{"formula": "CaPdGa2Al4", "sg": "#123", "xc": "r2SCAN", "400–700 nm absorption cross section per volume of a sphere in water in the small-particle limit [μm²/μm³]": 12, "700–1350 nm absorption cross section per volume of a sphere in water in the small-particle limit [μm²/μm³]": 7.2}
{"formula": "stannite CZGeSe", "sg": "#121", "case": "at a pressure of 0.5 GPa", "xc": "LDA", "average volume per atom [A^3/atom]": 20.8, "lab value": "Cu2ZnGeSe4 (I-42m) at ambient pressure: volume = 21.73 Å³/atom (diffraction)"}
{"formula": "BiFeCr2O8", "sg": "#12", "xc": "r2SCAN+U", "Fe magnetic moment [Bohr magnetons]": 3.96, "Cr magnetic moment [Bohr magnetons]": -1.72}
{"formula": "Ti3NbIn2N2", "sg": "#156", "xc": "r2SCAN", "average volume per atom [A^3/atom]": 14.6}
{"formula": "Cu2HgSiSe4", "sg": "#31", "case": "electrons", "xc": "r2SCAN+SOC", "remark": "The undoped crystal's own electrons and holes change the coefficient by 10 μV/K or more up to 10¹⁸ per cm³ at 600 K and up to 10¹⁹ at 900 K, and the second set's often at heavier doping and lower temperature too. Those values hang on the gap, and on giving electrons and holes the same relaxation time. r2SCAN usually makes a gap too narrow. HSE06 gives these bands a gap of 1.01 eV", "thermopower S with 1e+18 carriers/cm³ at 300 K [μV K⁻¹]": -183, "thermopower S with 1e+19 carriers/cm³ at 300 K [μV K⁻¹]": -65, "thermopower S with 1e+20 carriers/cm³ at 300 K [μV K⁻¹]": -24}
{"formula": "LaMg3Rh8", "sg": "#160", "xc": "r2SCAN", "reflectance (λ = 450 nm) [%]": 61, "reflectance (λ = 550 nm) [%]": 67, "reflectance (λ = 633 nm) [%]": 70, "reflectance (λ = 650 nm) [%]": 71}
{"formula": "double perovskite La2CoTiO6", "case": "for T = 600 K", "xc": "r2SCAN+U", "50% thermal conductivity accumulation frequency [cm^-1]": 53, "90% thermal conductivity accumulation frequency [cm^-1]": 196}
{"formula": "Ac4RhIr2", "sg": "#12", "xc": "r2SCAN", "real relative permittivity (n² − k²) at 633 nm": 5.6, "imaginary permittivity ε″ at 633 nm": 16}
{"formula": "BeCdSn2As4", "sg": "#82", "xc": "r2SCAN+rVV10", "average partial charge on beryllium by Bader partitioning [e]": 1.57, "average partial charge on cadmium by Bader partitioning [e]": 0.52, "average partial charge on tin by Bader partitioning [e]": 0.82, "average partial charge on arsenic by Bader partitioning [e]": -0.93}
{"formula": "Hf6Ni2B", "sg": "#189", "case": "spin polarisation off", "xc": "r2SCAN", "average volume per atom [A^3/atom]": 17.4}
{"formula": "C6H16FeN2O6P2", "sg": "#2", "xc": "r2SCAN+rVV10", "V_zz(Fe) [×10²¹ V/m²]": -3.26, "EFG asymmetry parameter η at the Fe site": 0.60}
{"formula": "CsSrNpCl6", "sg": "#163", "xc": "r2SCAN+rVV10", "average volume per atom [A^3/atom]": 37.4}
{"formula": "K4IBrCl2F4", "sg": "#38", "xc": "r2SCAN-L", "remark": "doubtful: it includes the strain energy of another functional's geometry", "K2BrClF2–K2IClF2 mixing energy (I4mm endmembers as reference) [meV/atom]": -0.670}
{"formula": "ZrO2", "sg": "Pca21", "case": "interstitial Co, in the growth that favours it most", "xc": "r2SCAN with HSE06 band edges", "remark": "further charges may be stable", "formation energy at the VBM for charge state +4 [eV]": -5.20, "formation energy at the VBM for charge state +3 [eV]": -4.66, "formation energy at the VBM for charge state +2 [eV]": -2.71, "formation energy at the VBM for charge state +1 [eV]": -0.13, "formation energy at the VBM for charge state 0 [eV]": 3.69, "formation energy at the VBM for charge state -1 [eV]": 8.35}
{"formula": "SrAg4Sb2", "sg": "#166", "case": "dilute Co solute", "xc": "r2SCAN", "remark": "it replaces Ag; with a chemical potential of 0.0 eV for the replaced atom", "enthalpy of dissolution of the solute from its elemental form [eV]": 0.93}
{"formula": "Rb6Cl2IBr3", "sg": "#5", "xc": "rev-vdW-DF2", "remark": "doubtful", "direction-averaged hole mass m_h (harmonic mean) [m_e]": 2.011}
{"formula": "Y3NiGa3Si2", "sg": "#189", "xc": "SevenNet-0 (machine-learned potential)", "average volume per atom [A^3/atom]": 18.9}
{"formula": "NbCuSe2", "sg": "#186", "case": "(11-20)-oriented surface, t_film = 8.8 Å", "xc": "BEEF-vdW", "surface electron affinity [eV]": 4.63}
{"formula": "CsKNaP", "sg": "#164", "xc": "PET-OMat-S (machine-learned potential)", "remark": "doubtful: it relaxed to a cell whose proportions differ from the given one's by over 8%; without LO-TO splitting", "highest-frequency Γ mode without LO–TO splitting [cm^-1]": 181}
{"formula": "PdCuAl2", "sg": "#225", "xc": "PBEsol", "formation enthalpy [eV/atom]": -0.56}
{"formula": "Ti3Au2", "sg": "#139", "xc": "r2SCAN", "incompressibility [GPa]": 140}
{"formula": "K4NiBr6", "sg": "#167", "xc": "r2SCAN+U+rVV10", "number of 3p electrons per potassium atom in filled states": 6.0, "potassium 3p band centre (filled states only, valence band top at zero) [eV]": -11.99, "number of 3d electrons per nickel atom in filled states": 8.3, "nickel 3d band centre (filled states only, valence band top at zero) [eV]": -3.28, "number of 4p electrons per bromine atom in filled states": 5.7, "bromine 4p band centre (filled states only, valence band top at zero) [eV]": -1.19}
{"formula": "n = 2 Ruddlesden–Popper Sr3Ti2O7", "case": "lanthanum replacing strontium, lattice site 4e (0, 0, 0.18), growth environment where the defect forms most readily", "xc": "r2SCAN with HSE06 band edges", "remark": "Its formation energy is below zero at every Fermi level, so either the crystal takes up this defect in bulk, or a competing phase that would limit it isn't listed", "formation energy at the VBM for charge state +1 [eV]": -3.65, "formation energy at the VBM for charge state 0 [eV]": -0.21}
{"formula": "LiSr2(CN2)Br3", "sg": "#227", "case": "hydrogen interstitial, growth conditions giving the lowest defect formation energy", "xc": "r2SCAN with HSE06 band edges", "formation energy ΔE_f with the Fermi level at the center of the bandgap [eV]": 1.60}
{"formula": "CaRhGa5", "sg": "#123", "xc": "r2SCAN", "unscreened free-carrier plasma energy ħω_p [eV]": 5.32, "smallest principal value of unscreened ħω_p [eV]": 5.08, "lowest plasmon excitation energy [eV]": 14.09, "LSPR quality factor −ε′/ε″ (λ = 633 nm)": 0.39, "solar absorptance of an opaque sample [%]": 34, "luminous transmittance of a 10 nm thick film [%]": 19}
{"formula": "double perovskite Ca2InNbO6", "xc": "PBE+D3", "theoretical E_g [eV]": 3.48}
{"formula": "Zn4Se3S", "sg": "R3m", "case": "F on Se's site, site 3a at 0 0 0.81", "xc": "HSE06", "ε(1+/1-) − E_v [eV]": 2.05, "E_c − ε(1+/1-) [eV]": 0.42}
{"formula": "tetragonal potassium azide", "case": "electrons", "xc": "r2SCAN+SOC", "thermopower S with 1e+18 carriers/cm³ at 600 K [μV K⁻¹]": -642, "thermopower S with 1e+19 carriers/cm³ at 600 K [μV K⁻¹]": -444, "thermopower S with 1e+20 carriers/cm³ at 600 K [μV K⁻¹]": -257, "thermopower S with 1e+21 carriers/cm³ at 600 K [μV K⁻¹]": -121}
{"formula": "Sr2BiIrO6", "sg": "#148", "xc": "HSE06", "theoretical E_g [eV]": 1.27}
{"formula": "Ca5As4P4", "sg": "#12", "xc": "r2SCAN", "dE_g/dP [meV/GPa]": -26.7, "theoretical V(dE_g/dV) [eV]": 1.37, "theoretical direct band gap deformation potential ∂E_g,dir/∂ln V [eV]": 1.54, "incompressibility K [GPa]": 51.2}
{"formula": "ZrIrIn5", "sg": "#123", "xc": "r2SCAN", "average volume per atom [A^3/atom]": 21.8}
{"formula": "thallium(I) hexafluoroantimonate", "sg": "#12", "xc": "HSE06+BSE", "E_b (lowest direct exciton) [eV]": 2.540, "lowest bright exciton energy [eV]": 3.503, "index of refraction n at a wavelength of 589 nm accounting for electron-hole attraction": 1.618}